Computed values

| crystal | symmetry | case | method | remark | calculated lowest direct band-gap energy E_dir [eV] | lab value |
|---|---|---|---|---|---|---|
| CsRbH2Cl4 | I422 | (100) surface, 14.3 Å film | HSE06 | - | 6.363 | - |
| orthorhombic HgZnSTe | I2_12_12_1 | +1.5% strain along the [001] axis, no transverse cell relaxation | vdW-DF3-opt2 | doubtful: the gap is so narrow that the bands may be crossed or inverted | 0.060 | - |
| rhombohedral CdTe | R3m | - | GW (G₀W₀@r2SCAN) | - | 1.659 | CdTe (zincblende, F-43m): band gap = 1.56 eV (300 K) |
| rhombohedral InAlSb2 | R3m | under biaxial strain of +0.75% in the (0001) plane | B3PW91 | - | 1.306 | - |
| trigonal Cd2HgS3 | P3m1 | - | HSE06 | - | 1.369 | - |
| α-GeSe | Pnma | +1.5% [010] uniaxial strain | GW (G₀W₀@r2SCAN) | - | 1.441 | unstrained GeSe (Pnma): smallest direct gap = 1.15 eV (single crystal, room-temperature absorption) |
| orthorhombic Ba3GeO | Pnma | shear strain of +2.4% between the [001] and [100] directions | HSE06 | - | 0.677 | Ba3GeO (Pnma): optical gap = 0.58 eV (at an unstated temperature, by diffuse reflectance, on a polycrystal) |
| cubic Tl2NaRhF6 | Fm-3m | - | LDA (VWN) | - | 1.594 | - |
| Mg2GeO4 | Pbam | - | r2SCAN | doubtful: this method may have relaxed the cell to another structure than the given one | 4.220 | Mg2GeO4 (spinel, Fd-3m): optical gap = 5.1 eV (film, spectroscopic ellipsometry) |
| monoclinic Nb2Re2S7Te | Pm | - | HSE06+D3 | - | 1.644 | - |
| orthorhombic MgZnO2 | Pmmn | under biaxial strain of +2% in the (100) plane | MN12-SX | - | 4.595 | MgZnO2 (alloy, P63mc): band gap = 4.5 eV (film) |
| cubic LiScAuTl | F-43m | - | TASK | - | 1.191 | - |